tetragonal CdMgSe₄Zn₂ (space group I-42m) by MACE-MPA-0 (machine-learned potential) (remark: without LO-TO splitting) → top zone-centre optical mode 274 cm⁻¹
monoclinic palladium diselenide by r2SCAN meta-GGA (remark: without LO-TO splitting) → top zone-centre optical mode 231 cm⁻¹ [measured: PdSe2 (orthorhombic puckered pentagonal layered, Pbca): highest zone-centre phonon = 271.5 cm⁻¹ (300 K, Raman)]